According to PET-OMAD-S (machine-learned potential), zinc-blende ZnS (at 5 GPa) has a mean linear thermal expansion coefficient at 300 K of 3.722 10⁻⁶/K, a mean Grüneisen parameter at 300 K of 0.542, a heat capacity at constant pressure at 300 K of 44.32 J/(mol K) and an entropy at 298.15 K of 57.26 J/(mol K). When ZnS (cubic, F-43m) at ambient pressure is measured, the standard entropy is 57.7 J/(mol K) (298 K). When ZnS (sphalerite, F-43m) at ambient pressure is measured, the heat capacity is 46 J/(mol K). When ZnS (zinc blende, F-43m) at ambient pressure is measured, the linear thermal expansion coefficient is 6.6 10⁻⁶/K (298 K). When ZnS (zincblende, F-43m) at ambient pressure is measured, the Grüneisen parameter is -0.14 (low-temperature limit, from thermal expansion).
According to PET-OMAD-S (machine-learned potential), zinc-blende ZnSe (F-43m) has a mean linear thermal expansion coefficient at 300 K of 6.905 10⁻⁶/K, a mean Grüneisen parameter at 300 K of 0.738, a heat capacity at constant pressure at 300 K of 47.54 J/(mol K) and an entropy at 298.15 K of 72.44 J/(mol K). In experiments on ZnSe (F-43m), the linear thermal expansion coefficient is 7.57 10⁻⁶/K (CVD material), the Grüneisen parameter is 0 (zincblende, low-temperature limit, from thermal expansion), the heat capacity is 49 J/(mol K) (polycrystal, CVD) and the standard entropy is 71.1 J/(mol K) (cubic, 298 K).
At the DFT-PBEsol level, B₆Sc₂Zr (R-3m, rhombohedral) shows a mean linear thermal expansion coefficient at 300 K of 5.239 10⁻⁶/K, a mean Grüneisen parameter at 300 K of 1.261, a heat capacity at constant pressure at 300 K of 146.07 J/(mol K) and an entropy at 298.15 K of 101.16 J/(mol K).
According to PET-OMAD-S (machine-learned potential), RuOs3Si4 (Im-3m) has a mean linear thermal expansion coefficient at 300 K of 8.559 10⁻⁶/K, a mean Grüneisen parameter at 300 K of 2.409, a heat capacity at constant pressure at 300 K of 181.28 J/(mol K) and an entropy at 298.15 K of 211.44 J/(mol K).
At the PET-OMAD-S (machine-learned potential) level, alpha-elemental gallium (Ga) shows a mean linear thermal expansion coefficient at 300 K of 20.82 10⁻⁶/K, a mean Grüneisen parameter at 300 K of 1.692, a heat capacity at constant pressure at 300 K of 24.84 J/(mol K) and an entropy at 298.15 K of 41.70 J/(mol K). In the lab, it shows a linear thermal expansion coefficient of 18 10⁻⁶/K (α, orthorhombic, 293 K), a Grüneisen parameter of 1.5 (orthorhombic, 293 K, approximate), a heat capacity of 25.8 J/(mol K) (298 K) and a standard entropy of 40.9 J/(mol K) (298.15 K).
At the PET-OMAD-S (machine-learned potential) level, S₃Sc₄Se (Pm-3m, cubic) shows a mean linear thermal expansion coefficient at 300 K of 11.05 10⁻⁶/K, a mean Grüneisen parameter at 300 K of 1.627, a heat capacity at constant pressure at 300 K of 183.52 J/(mol K) and an entropy at 298.15 K of 214.32 J/(mol K).
At the DFT-PBEsol level, ZnCdS2 (P-4m2) shows a mean linear thermal expansion coefficient at 300 K of 5.303 10⁻⁶/K, a mean Grüneisen parameter at 300 K of 0.638, a heat capacity at constant pressure at 300 K of 91.64 J/(mol K) and an entropy at 298.15 K of 131.40 J/(mol K).
According to DFT-PBEsol, Ca₃N₄SrZn₂ (Amm2, orthorhombic) has a mean linear thermal expansion coefficient at 300 K of 11.28 10⁻⁶/K, a mean Grüneisen parameter at 300 K of 1.286, a heat capacity at constant pressure at 300 K of 213.8 J/(mol K) and an entropy at 298.15 K of 248.0 J/(mol K).
At the PET-OMAD-S (machine-learned potential) level, muriate of potash (KCl) shows a mean linear thermal expansion coefficient at 300 K of 40.23 10⁻⁶/K, a mean Grüneisen parameter at 300 K of 1.635, a heat capacity at constant pressure at 300 K of 51.50 J/(mol K) and an entropy at 298.15 K of 84.20 J/(mol K). Experiment gives it a linear thermal expansion coefficient of 36.5 10⁻⁶/K (300 K), a Grüneisen parameter of 1.45 (halite), a heat capacity of 51.3 J/(mol K) (298 K) and a standard entropy of 82.6 J/(mol K) (298.15 K, evaluated compilation).
According to PET-OMAD-S (machine-learned potential), rock-salt caesium chloride (CsCl) (Fm-3m, cubic) has a mean linear thermal expansion coefficient at 300 K of 44.44 10⁻⁶/K, a mean Grüneisen parameter at 300 K of 1.903, a heat capacity at constant pressure at 300 K of 52.98 J/(mol K) and an entropy at 298.15 K of 105.62 J/(mol K). When CsCl (Pm-3m) is measured, the linear thermal expansion coefficient is 50 10⁻⁶/K (298 K), the Grüneisen parameter is 1.97 (at normal volume (V/V0 = 1)) and the standard entropy is 101.17 J/(mol K) (298 K). When CsCl (cubic, Pm-3m) is measured, the heat capacity is 52.46 J/(mol K).
According to DFT-PBEsol, TcTi (Pm-3m, cubic) has a mean linear thermal expansion coefficient at 300 K of 6.797 10⁻⁶/K, a mean Grüneisen parameter at 300 K of 1.671, a heat capacity at constant pressure at 300 K of 47.42 J/(mol K) and an entropy at 298.15 K of 56.10 J/(mol K).
According to PET-OMAD-S (machine-learned potential), Cs2RbI3 (P-3m1) has a mean linear thermal expansion coefficient at 300 K of 44.94 10⁻⁶/K, a mean Grüneisen parameter at 300 K of 1.796, a heat capacity at constant pressure at 300 K of 159.66 J/(mol K) and an entropy at 298.15 K of 366.48 J/(mol K).
According to DFT-PBEsol, Al₄Co₃Ru (Im-3m, cubic) has a mean linear thermal expansion coefficient at 300 K of 8.567 10⁻⁶/K, a mean Grüneisen parameter at 300 K of 1.681, a heat capacity at constant pressure at 300 K of 176.56 J/(mol K) and an entropy at 298.15 K of 175.44 J/(mol K).
At the PET-OMAD-S (machine-learned potential) level, common salt (NaCl) shows a mean linear thermal expansion coefficient at 300 K of 37.05 10⁻⁶/K, a mean Grüneisen parameter at 300 K of 1.549, a heat capacity at constant pressure at 300 K of 50.36 J/(mol K) and an entropy at 298.15 K of 72.48 J/(mol K). In experiments on NaCl (Fm-3m), the linear thermal expansion coefficient is 40.4 10⁻⁶/K (293 K), the Grüneisen parameter is 1.58 (rock salt, 295 K, from measured expansion, bulk modulus and heat capacity), the heat capacity is 50.8 J/(mol K) (293 K) and the standard entropy is 72.33 J/(mol K) (298 K).
At the DFT (LDA) level, B3 aluminum monophosphide (AlP) shows a mean linear thermal expansion coefficient at 300 K of 2.869 10⁻⁶/K, a mean Grüneisen parameter at 300 K of 0.456, a heat capacity at constant pressure at 300 K of 41.18 J/(mol K) and an entropy at 298.15 K of 42.00 J/(mol K). In the lab, AlP (F-43m) shows a linear thermal expansion coefficient of 4.5 10⁻⁶/K (zinc blende), a heat capacity of 42.2 J/(mol K) (zincblende) and a standard entropy of 47.3 J/(mol K) (zincblende, 298.15 K).
According to PET-OMAD-S (machine-learned potential), MgY (R-3m, rhombohedral) has a mean linear thermal expansion coefficient at 300 K of 15.69 10⁻⁶/K, a mean Grüneisen parameter at 300 K of 1.288, a heat capacity at constant pressure at 300 K of 48.46 J/(mol K) and an entropy at 298.15 K of 74.14 J/(mol K).
According to PET-OMAD-S (machine-learned potential), PdRh (P4/mmm, tetragonal) has a mean linear thermal expansion coefficient at 300 K of 10.61 10⁻⁶/K, a mean Grüneisen parameter at 300 K of 2.792, a heat capacity at constant pressure at 300 K of 48.58 J/(mol K) and an entropy at 298.15 K of 65.66 J/(mol K).
According to PET-OMAD-S (machine-learned potential), NaCl-type stannous selenide (SnSe) has a mean linear thermal expansion coefficient at 300 K of 22.45 10⁻⁶/K, a mean Grüneisen parameter at 300 K of 2.367, a heat capacity at constant pressure at 300 K of 51.40 J/(mol K) and an entropy at 298.15 K of 96.44 J/(mol K). Experiment gives SnSe (Pnma) a heat capacity of 47.44 J/(mol K) (polycrystal, 295 K, differential scanning calorimetry) and a standard entropy of 86.2 J/(mol K) (298 K).
According to DFT-PBEsol, rock-salt lithium chloride (LiCl) has a mean linear thermal expansion coefficient at 300 K of 41.12 10⁻⁶/K, a mean Grüneisen parameter at 300 K of 1.863, a heat capacity at constant pressure at 300 K of 49.00 J/(mol K) and an entropy at 298.15 K of 57.28 J/(mol K). When it is measured, the linear thermal expansion coefficient is 44 10⁻⁶/K, the Grüneisen parameter is 1.52 (298 K, thermal expansion), the heat capacity is 48.11 J/(mol K) (rock salt, 295 K) and the standard entropy is 59 J/(mol K) (cubic).
At the DFT-PBEsol level, NaCl-type potassium iodide (KI) shows a mean linear thermal expansion coefficient at 300 K of 40.78 10⁻⁶/K, a mean Grüneisen parameter at 300 K of 1.575, a heat capacity at constant pressure at 300 K of 52.12 J/(mol K) and an entropy at 298.15 K of 106.78 J/(mol K). When it is measured, the linear thermal expansion coefficient is 42.6 10⁻⁶/K (313 K), the Grüneisen parameter is 1.47 (NaCl structure, high-temperature limit), the heat capacity is 52.93 J/(mol K) (298 K) and the standard entropy is 106.34 J/(mol K) (B1, 298 K).
At the PET-OMAD-S (machine-learned potential) level, AlGa₃P₄ (P-43m, cubic) shows a mean linear thermal expansion coefficient at 300 K of 4.321 10⁻⁶/K, a mean Grüneisen parameter at 300 K of 0.580, a heat capacity at constant pressure at 300 K of 173.52 J/(mol K) and an entropy at 298.15 K of 205.44 J/(mol K).
At the DFT-PBEsol level, rock-salt HfC (Fm-3m) shows a mean linear thermal expansion coefficient at 300 K of 5.340 10⁻⁶/K, a mean Grüneisen parameter at 300 K of 1.601, a heat capacity at constant pressure at 300 K of 37.90 J/(mol K) and an entropy at 298.15 K of 38.80 J/(mol K). In the lab, it shows a linear thermal expansion coefficient of 6.6 10⁻⁶/K (mean), a heat capacity of 38.2 J/(mol K) and a standard entropy of 9.85 cal/(mol K) (298 K).
At the DFT-PBEsol level, AlB2-type lutetium diboride (LuB2) (P6/mmm, hexagonal) shows a mean linear thermal expansion coefficient at 300 K of 5.984 10⁻⁶/K, a mean Grüneisen parameter at 300 K of 1.255, a heat capacity at constant pressure at 300 K of 53.31 J/(mol K) and an entropy at 298.15 K of 49.86 J/(mol K).
According to DFT-PBEsol, rock-salt NbC (Fm-3m) (at 4 GPa) has a mean linear thermal expansion coefficient at 300 K of 5.200 10⁻⁶/K, a mean Grüneisen parameter at 300 K of 1.879, a heat capacity at constant pressure at 300 K of 37.12 J/(mol K) and an entropy at 298.15 K of 34.34 J/(mol K). In the lab, NbC (B1 (NaCl), Fm-3m) at ambient pressure shows a linear thermal expansion coefficient of 6.6 10⁻⁶/K (MC_x). In the lab, NbC (B1, Fm-3m) at ambient pressure shows a heat capacity of 36.8 J/(mol K). In the lab, NbC (Fm-3m) at ambient pressure shows a standard entropy of 8.9 cal/(mol K) (298 K).
At the DFT-PBEsol level, gallium monophosphide (GaP) shows a mean linear thermal expansion coefficient at 300 K of 4.886 10⁻⁶/K, a mean Grüneisen parameter at 300 K of 0.690, a heat capacity at constant pressure at 300 K of 43.74 J/(mol K) and an entropy at 298.15 K of 52.58 J/(mol K). Experiment gives it a linear thermal expansion coefficient of 5.3 10⁻⁶/K (zincblende, single crystal, 300 K, n-type, 1-8e16 cm-3), a Grüneisen parameter of 0.76 (high-temperature value, thermal expansion), a heat capacity of 44.2 J/(mol K) (300 K) and a standard entropy of 52.3 J/(mol K) (cubic, 298 K).
At the DFT-PBEsol level, rock-salt lithium hydride (LiH) (remark: doubtful) shows a mean linear thermal expansion coefficient at 300 K of 27.63 10⁻⁶/K, a mean Grüneisen parameter at 300 K of 1.086, a heat capacity at constant pressure at 300 K of 27.58 J/(mol K) and an entropy at 298.15 K of 18.264 J/(mol K). In experiments on it, the linear thermal expansion coefficient is 36.1 10⁻⁶/K (NaCl type, 293 K, true coefficient, dilatometry), the heat capacity is 27.9 J/(mol K) (298.15 K) and the standard entropy is 20 J/(mol K) (cubic).
According to DFT-PBEsol, B1 scandium monoantimonide (ScSb) has a mean linear thermal expansion coefficient at 300 K of 11.01 10⁻⁶/K, a mean Grüneisen parameter at 300 K of 1.475, a heat capacity at constant pressure at 300 K of 48.04 J/(mol K) and an entropy at 298.15 K of 70.12 J/(mol K).
At the PET-OMAD-S (machine-learned potential) level, L12 Au₃Pt (Pm-3m, cubic) shows a mean linear thermal expansion coefficient at 300 K of 12.97 10⁻⁶/K, a mean Grüneisen parameter at 300 K of 2.945, a heat capacity at constant pressure at 300 K of 100.96 J/(mol K) and an entropy at 298.15 K of 179.52 J/(mol K).
At the PET-OMAD-S (machine-learned potential) level, aluminium antimonide (AlSb) shows a mean linear thermal expansion coefficient at 300 K of 2.601 10⁻⁶/K, a mean Grüneisen parameter at 300 K of 0.300, a heat capacity at constant pressure at 300 K of 45.50 J/(mol K) and an entropy at 298.15 K of 65.12 J/(mol K). Experiment gives AlSb (F-43m) a linear thermal expansion coefficient of 4.88 10⁻⁶/K (300 K), a Grüneisen parameter of 0.6 (high-temperature value, thermal expansion), a heat capacity of 10.92 cal/(mol K) (273.15 K) and a standard entropy of 15.53 cal/(mol K) (298 K).
At the PET-OMAD-S (machine-learned potential) level, KTaO3 (Pm-3m) shows a mean linear thermal expansion coefficient at 300 K of 6.814 10⁻⁶/K, a mean Grüneisen parameter at 300 K of 1.482, a heat capacity at constant pressure at 300 K of 102.40 J/(mol K) and an entropy at 298.15 K of 110.90 J/(mol K). When it is measured, the linear thermal expansion coefficient is 6.7 10⁻⁶/K (cubic perovskite, single crystal), the Grüneisen parameter is 1.4 (cubic perovskite, 298 K) and the heat capacity is 100 J/(mol K) (powder, 303.15 K, differential scanning calorimetry).
According to DFT-PBEsol, AlZr₃ (Pm-3m, cubic) has a mean linear thermal expansion coefficient at 300 K of 8.253 10⁻⁶/K, a mean Grüneisen parameter at 300 K of 1.338, a heat capacity at constant pressure at 300 K of 97.04 J/(mol K) and an entropy at 298.15 K of 131.76 J/(mol K). Measurements on it find a linear thermal expansion coefficient of 8.46 10⁻⁶/K.
According to PET-OMAD-S (machine-learned potential), BaAlGeH (P3m1) has a mean linear thermal expansion coefficient at 300 K of 15.20 10⁻⁶/K, a mean Grüneisen parameter at 300 K of 1.327, a heat capacity at constant pressure at 300 K of 77.56 J/(mol K) and an entropy at 298.15 K of 111.48 J/(mol K).